DFT results

- Sr3Ag4Ga4 (Immm): r2SCAN meta-GGA average volume per atom 24.3 Å³ per atom
- rock salt LaN: optB86b-vdW average volume per atom 18.4 Å³ per atom; vs lab value: volume = 18.50 Å³/atom (diffraction)
- Co2Ir2CuRu2 (Pm): SevenNet-l3i5 (machine-learned potential) average volume per atom 13.1 Å³ per atom
- Hf2VGe2 (P4/mbm): r2SCAN meta-GGA average volume per atom 17.2 Å³ per atom
- Sc4CdCu2Zn (R-3m), (0001) plane strained biaxially by -0.75%: GGA-PBEsol average volume per atom 17.9 Å³ per atom
- Al5N4P (Imm2): rMS-RPBEl average volume per atom 12.2 Å³ per atom
- Li2Fe2Si4O11 (P-1): r²SCAN+U average volume per atom 11.0 Å³ per atom
- La9Mn2Sn3 (P-3m1): r2SCAN meta-GGA average volume per atom 30.3 Å³ per atom
- wurtzite BeS (P63mc), at 8 GPa: DFT-LDA average volume per atom 13.0 Å³ per atom
- Ag2Zn5Al (I4/mmm), starting from the I4mm structure: r2SCAN meta-GGA average volume per atom 15.1 Å³ per atom
- Ce4CmO10 (I4/mmm): r2SCAN meta-GGA average volume per atom 13.3 Å³ per atom
- La5Cu4Zn (P4/mmm): r2SCAN meta-GGA average volume per atom 24.7 Å³ per atom
- Mo (Pm-3n): r2SCAN meta-GGA average volume per atom 15.9 Å³ per atom; vs lab value: Mo (Im-3m): volume = 15.59 Å³/atom (diffraction)
- MgZn4Ga5 (C2/m): r2SCAN meta-GGA average volume per atom 17.8 Å³ per atom
- MgAuAl4Ge2 (R-3m): r2SCAN meta-GGA average volume per atom 19.2 Å³ per atom
- SiSe2 (Ibam), -0.75% uniaxial strain along [100]: SevenNet-l3i5+D3(BJ) (machine-learned potential) average volume per atom 26.4 Å³ per atom; vs lab value: unstrained SiSe2 (Ibam): volume = 28.28 Å³/atom (diffraction)
- CsGeP (P3m1): SCAN average volume per atom 29.0 Å³ per atom
- SrCaMnS3 (Pnma): r2SCAN meta-GGA average volume per atom 22.8 Å³ per atom
- Sc4IrNi2Zn (R-3m), uniaxially strained by -1% along [1-100]: GGA-PBEsol average volume per atom 16.2 Å³ per atom
- zinc blende GaN: PET-OMat-S (machine-learned potential) average volume per atom 11.8 Å³ per atom; vs lab value: GaN (P63mc): volume = 11.52 Å³/atom (diffraction)
- Sc6O (P-31m), P = 2 GPa: MACE-MPA-0 (machine-learned potential) average volume per atom 20.1 Å³ per atom
- monoclinic CeNbO4: r²SCAN+U average volume per atom 13.7 Å³ per atom; vs lab value: volume = 13.52 Å³/atom (diffraction)
- Mn4Si3 (P-31m): r2SCAN meta-GGA average volume per atom 12.4 Å³ per atom
- SrY2F8 (C2): SevenNet-0 (machine-learned potential) average volume per atom 13.4 Å³ per atom